Computed values

According to r2SCAN, Co21Sc2B6 [Fm-3m] has a volume magnetization μ0M of 1.16 T and a P(EF) of -57 %.

At the r2SCAN level, La2HfFe9 [R-3m] shows a theoretical SOC-corrected band gap of 0.00 eV.

According to HSE06, ThPSe [P4/nmm] has a theoretical SOC-corrected band gap of 0.00 eV.

According to r²SCAN+rVV10, YCa6Se8 [Fm-3m] has an electric field gradient (EFG) Vzz at calcium nuclei of -0.21 ×10²¹ V/m², an asymmetry parameter of the electric field gradient at Ca of 0.13, a magnitude of the Ca quadrupole coupling constant of 0.203 MHz, a highest Ca NQR frequency of 0.043 MHz and an electric field gradient (EFG) Vzz at yttrium nuclei of 0.00 ×10²¹ V/m².

At the r²SCAN+U level, KCuFe2O4 [P-6m2] shows a mean atomic volume of 12.0 Å^3/atom.

According to vdW-DF3-opt1, ordered ZrTe0.5Se0.5S [Pm] (1 + 1 superlattice) has a mean atomic volume of 25.0 Å^3/atom.

According to r2SCAN, PtFe3 [I4/mmm] has a Fermi-level density of states of 0.51 per eV per atom.

At the r²SCAN with HSE06 band edges level, a Li(Ca) center in Ca3TeO6 [P2_1/c] (site 2a at 0 0 0, in the growth that favours it most) (remark: further charges may be stable) shows a formation energy (EF = Eg/2) of -0.01 eV.

At the PBEsol level, BaSiO3 [R-3m] (-1.5% uniaxial strain along [1-100]) shows a mean atomic volume of 11.6 Å^3/atom.

According to r²SCAN shifted to the HSE06 gap, Ag2ClF2 [Fddd] has a zero-frequency electronic refractive index of 3.31, a clamped-ion dielectric permittivity ε(∞) of 11.0, a double refraction at long wavelengths of 2.463, a refractive-index anisotropy at 589 nm of 0.495 and an optical absorption edge at 1 μm⁻¹ (direct transitions only) of 0.96 eV.

According to r2SCAN, RuTbB2 [Pnma] has a magnitude of the B quadrupole coupling constant of 0.259 MHz and a highest B NQR frequency of 0.146 MHz.

According to r2SCAN, PtLaSr2O6 [P2_1/c] has a root mean square displacement (RMSD) of Pt along the crystallographic a axis at 298 K of 0.059 Å, a square root of the b-axis mean-square displacement of Pt at 298 K of 0.058 Å, an rms thermal displacement of Pt atoms parallel to c at 298 K of 0.059 Å, a root mean square displacement (RMSD) of O along the crystallographic a axis at 298 K of 0.100 Å, a square root of the b-axis mean-square displacement of O at 298 K of 0.099 Å and an rms thermal displacement of O atoms parallel to c at 298 K of 0.103 Å.

According to r2SCAN, La7S [Cmcm] has a volume magnetization μ0M of 0.004 T and a P(EF) of 3 %.

At the HSE06 level, AlNiPdPt [Pmmm] shows a formation energy from the elements of -0.83 eV atom⁻¹.

According to r²SCAN with HSE06 band edges, a Ge(P) center in BaSi2P2 [P4_2mc] (in the growth that favours it most) has a formation energy (EF = Eg/2) of 1.10 eV.

At the r2SCAN level, AmEr3S6 [P2_1/m] (remark: 4f levels left out) shows a theoretical minimum direct band gap of 0.16 eV.

According to r2SCAN, IrCu2O5 [C2/c] has a formation energy from the elements of -0.71 eV atom⁻¹.

At the r2SCAN level, RhPtZnGa [F-43m] shows a Rh 4d electron count per atom (filled states) of 8.6, a centroid of the occupied Rh 4d PDOS (EF = 0) of -2.90 eV, a Pt 5d electron count per atom (filled states) of 9.1, a centroid of the occupied Pt 5d PDOS (EF = 0) of -4.27 eV, a Zn 3d electron count per atom (filled states) of 10 and a centroid of the occupied Zn 3d PDOS (EF = 0) of -7.90 eV.

According to r²SCAN+rVV10, Sc(HCO2)3 [R-3c] has a stiffness coefficient c11 of 26.1 GPa, a stiffness coefficient c12 of 15.0 GPa, a stiffness coefficient c13 of 18.9 GPa, a stiffness coefficient c33 of 108 GPa, a stiffness coefficient c44 of 14.9 GPa and a stiffness coefficient c14 of 3.8 GPa.

According to PBEsol, SnZnCuAgTe4 [I-4] has a frequency of the lowest Γ-point optical mode (negative values denote imaginary frequencies) of 39.30 cm^-1.

At the r2SCAN level, Pd32C [Pm-3m] (no spin) shows a mean atomic volume of 14.7 Å^3/atom.

At the r2SCAN level, Bi2Fe [I4/mcm] shows a N_3d(EF) of Fe in states/(eV·Fe atom) of 0.73, a N_6s(EF) of Bi in states/(eV·Bi atom) of 0.034 and a N_6p(EF) of Bi in states/(eV·Bi atom) of 0.31.

According to AM05, ordered Mg0.75Hg0.25Se0.5Te0.5 [P3m1] has a CBM effective mass of 0.11 m₀.

At the HSE06 level, C10H18N2O7(010) surface [Pc] (terminated by H (out of CHO), with O (out of CO), HO (out of H2O), H (out of H2O), CH, C (out of CO), CO (out of CHO) and C beneath, from the bulk band edges) shows a surface EA of 1.10 eV.

At the optB88-vdW level, 3R-TaS2 [R3m] (+2% biaxial strain in the (0001) plane) shows a mean atomic volume of 20.5 Å^3/atom. Experimentally, unstrained TaS2 (Fmm2) has a volume of 35.06 Å³/atom (diffraction).

At the r2SCAN level, Tl3VO4 [Imm2] (remark: signs depend on the cell's orientation) shows a piezoelectric stress coefficient e15 of -0.11 C/m², a piezoelectric stress coefficient e24 of 0.37 C/m², a piezoelectric stress coefficient e31 of -0.18 C/m², a piezoelectric stress coefficient e32 of 0.08 C/m² and a piezoelectric stress coefficient e33 of -0.41 C/m².

At the HSE06 level, ordered Hf0.5Zr1.5PbAs [P3m1] shows a mean atomic volume of 22.5 Å^3/atom.

According to r2SCAN, RhTi4Zr [C2/m] has a mean atoms-in-molecules (AIM) charge on Zr of 0.80 e, a mean atoms-in-molecules (AIM) charge on Ti of 0.44 e and a mean atoms-in-molecules (AIM) charge on Rh of -2.57 e.

At the r²SCAN shifted to the HSE06 gap level, W2InCuO8 [C2/c] shows a theoretical onset energy in excess of the band gap Eg of 0.06 eV, an optical absorption edge at 10 μm⁻¹ (direct transitions only) of 1.82 eV, an α_dir(589 nm) of 13 per μm and a η_max of an ideal 0.5 μm thick solar cell (direct transitions only) of 27.0 %.

According to r2SCAN, Mg2Si2As3P [C2] has a CBM effective mass of 0.36 m₀.

At the HSE06 level, a Li(Zn) center in Zn3TeSe2 [Cc] (site 4a at 0.02 0.24 0.5) shows a trap level Et − Ev (0/-) of 0.06 eV and a trap depth Ec − Et (0/-) of 2.21 eV.

At the r2SCAN level, a neutral Bi(i) center in BiIn2Pd8 [P4/mmm] (33-atom cell, from the pure elements) shows an energy of formation of 1.58 eV.